YRuCu in Imma
functional: r2SCAN
volume: 17.0 Å³ per atom

clinopyroxene MnSrGe₂O₆
functional: HSE06
largest magnitude of the magnetisation integrated over one Mn-centred atomic sphere: 4.26 Bohr magnetons

monoclinic ThLiNaS₃ in P2₁/m, No. 11
functional: r²SCAN with spin–orbit coupling
spin splitting of the valence band: 0.00 meV
linear-in-k valence-band spin-splitting parameter: 0.00 eV Å
energy separation of the spin-split conduction bands: 0.00 meV
conduction-band spin-splitting constant α: 0.00 eV Å

trigonal FeMg₂CaH₈ in P3̄m1, No. 164
functional: r2SCAN
B_0: 60 GPa

Pb2ZrSnO6 in Pmm2, +2% biaxial strain in the (001) plane
functional: WC
electron effective mass m*: 0.35 m0

amorphous Hf85Sc15 oxynitride with 50% N
functional: r²SCAN+rVV10
remark: a learned potential made the glass
c_v (harmonic, 100 K): 0.114 kJ/(kg K)
c_v (harmonic, 150 K): 0.167 kJ/(kg K)
c_v (harmonic, 200 K): 0.209 kJ/(kg K)
c_v (harmonic, 250 K): 0.240 kJ/(kg K)
c_v (harmonic, 300 K): 0.264 kJ/(kg K)
c_v (harmonic, 400 K): 0.294 kJ/(kg K)

PtSnSe4 in C2/m, at 300 K
functional: r²SCAN+rVV10
a-axis lattice thermal conductivity of a single 100 nm grain: 1.1 W m⁻¹ K⁻¹
intragranular κ_lat along the b axis (grain size 100 nm): 13 W m⁻¹ K⁻¹
intragranular κ_lat along the c axis (grain size 100 nm): 11 W m⁻¹ K⁻¹

orthorhombic LiHfCO₇P in Pmn2₁, No. 31
functional: r²SCAN shifted to the HSE06 gap
index of refraction for a-polarized light (589 nm): 1.52
refractive index along the b axis at 589 nm: 1.55
n_c(589 nm): 1.50

tetragonal Al₅AgCu₄ in P4/mmm, No. 123
functional: r²SCAN+rVV10
enthalpy of formation: -0.12 eV per atom

orthorhombic Mo₂PdO₈ in Pnnm, No. 58
functional: HSE06
computed smallest direct gap: 3.34 eV
volumetric mass density: 4.02 g/cm^3
energy above the lowest-energy combination of other phases: 84 meV atom⁻¹

hexagonal Ti₂Ge in P6̄2m, No. 189
functional: r2SCAN
spectral position of the reflectivity minimum: 490 nm
R at the reflectance dip: 41 %

monoclinic RhRuLa₄ in C2/c, No. 15
functional: r2SCAN
interband ε_2 at 0.5 eV: 51
interband ε_2 at 0.75 eV: 43
interband ε_2 at 1 eV: 29
interband ε_2 at 1.25 eV: 28
interband ε_2 at 1.5 eV: 25
interband ε_2 at 2 eV: 15

rhombohedral V₃Ti₂KO₁₂ in R3̄c, No. 167
functional: r²SCAN shifted to the HSE06 gap
RI at 589 nm (polarization ⊥ c): 2.18
n_c(589 nm): 2.19

tetragonal Fe₅MnSc₂B₂ in P4/mbm, No. 127
functional: r2SCAN
net magnetization: 1.19 μB per atom

BiScS3 in P21/m, (10-2) surface, ending in S (out of ScS) over BiS, Sc (out of ScS) and S, from the bulk band edges
functional: r²SCAN+rVV10
surface electron affinity χ: 4.78 eV

monoclinic Cu₄Tl₃NaTe₂O₁₂ in C2/m, No. 12
functional: r²SCAN+U
net magnetization: 0.00 μB per atom

sillenite TiBi₁₂O₂₀
functional: r2SCAN
electron density-of-states effective mass: 1.5 m0
N_c at 300 K: 4.8e+19 cm^-3
energy of the next conduction band above the lowest one: 0.00 eV
m_h*: 1.4 m0
m*_DOS,h: 2.8 m0
N_V (300 K): 1.2e+20 cm^-3

Ba3CaPdO6 in R-3c
functional: r2SCAN
electron density-of-states effective mass: 8.6 m0
N_c at 300 K: 6.3e+20 cm^-3
energy of the next conduction band above the lowest one: 0.00 eV
m_h*: 2.5 m0
m*_DOS,h: 2.4 m0
N_V (300 K): 9.4e+19 cm^-3

hexagonal Sr₃Ba₃As₂P₄(112̄0) surface in P6̄2m, No. 189, terminated by 2 Ba, with Ba beneath, from the bulk band edges
functional: HSE06
remark: The ionisation energy lies outside the usual range, so it may be wrong
surface electron affinity χ: 0.75 eV

Cs2CoSiO4 in Cmc21
functional: r²SCAN+U
vibrational free energy at 50 K: 61 meV atom⁻¹
vibrational free energy at 100 K: 57 meV atom⁻¹
vibrational free energy at 200 K: 40 meV atom⁻¹
vibrational free energy at 298 K: 15 meV atom⁻¹
vibrational free energy at 600 K: -97 meV atom⁻¹
vibrational free energy at 1000 K: -302 meV atom⁻¹

La4S3 in R-3m
functional: r²SCAN+rVV10
unscreened plasma energy of the conduction electrons: 2.50 eV
minimum unscreened plasma energy over polarizations: 0.86 eV
lowest plasmon energy ħω_pl: 11.63 eV
Q_LSP (−ε′/ε″) at 633 nm: 0.73
solar energy absorption of an opaque layer: 45 %
T_lum (film thickness 10 nm): 67 %

monoclinic ScSbO₄ in P2₁/c, No. 14
functional: HSE06+BSE
BSE refractive index at 589 nm: 2.060

Mg₃P₂ (110) (Ia3̄)/Mg₂GeO₄ (110) (Fd3̄m) heterojunction
functional: r²SCAN+rVV10 with HSE06 band edges
VBO (Mg₃P₂ relative to Mg₂GeO₄): 3.09 eV
CBO (Mg₃P₂ relative to Mg₂GeO₄): 0.0709 eV

monoclinic Bi₂Au₂KRb₂Cs in Pm, No. 6
functional: r2SCAN
mean separation ⟨d⟩ between potassium and its 7 closest neighbors: 3.714 Å
mean separation ⟨d⟩ between rubidium and its 7 closest neighbors: 3.793 Å

orthorhombic RhZr₃ in Cmcm, No. 63
functional: r2SCAN
plasma energy: 3.10 eV
√⟨v_F²⟩: 2.79 ×10⁵ m/s
bulk resistivity × electron mean free path: 16.1 ×10⁻¹⁶ Ω m²
smallest principal plasma frequency: 2.68 eV
maximum plasma frequency: 3.59 eV
ρ × λ (best axis): 13.6 ×10⁻¹⁶ Ω m²

amorphous Si70Sr21Al9 oxynitride with 51% N
functional: r²SCAN+rVV10
remark: a learned potential made the glass
gravimetric density: 3.227 g/cm^3
E-modulus: 118.867 GPa
cation coordination number (mean): 4.627
average bond length d_avg: 2.024 Å
ΔE_f: -2.072 eV per atom

tetragonal In₃K₅F₁₄ in P4/mnc, No. 128
functional: r2SCAN
In–F nearest-neighbor distance: 2.06 Å
K–F nearest-neighbor distance: 2.57 Å

ilmenite-type calcium metastannate, gallium dopant on a tin site, 12.5% Ga doping
functional: PBE0
computed widest gap in the density of states around E_F: 4.243 eV
computed HOMO-LUMO gap: 0.988 eV
total spin magnetic moment of the cell: 1 Bohr magnetons
max. atomic spin moment m_s: 0.155 Bohr magnetons
experiment: undoped CaSnO3 (R-3): band gap = 4.4 eV (powder, optical absorption)

tetragonal InAu₄Ba₅ in P4/mmm, No. 123
functional: r2SCAN
N(E_F): 0.79 per eV per atom

BaCdAu2Zn in F222
functional: PBEsol
unit-cell parameter a: 6.174 Å
b lattice parameter: 6.222 Å
length of lattice vector c: 12.25 Å
volumetric mass density: 10.01 g/cm^3
⟨d_NN⟩: 2.875 Å
mean separation ⟨d⟩ between cadmium and its 4 closest neighbors: 2.746 Å

tetragonal Rh₂VSr in P4/mmm, No. 123
functional: r²SCAN with spin–orbit coupling
spin magnetization: 0.12 T

trigonal Sn₃S₄Te₂ in P3m1, No. 156
functional: HSE06
computed energy band gap: 0.00 eV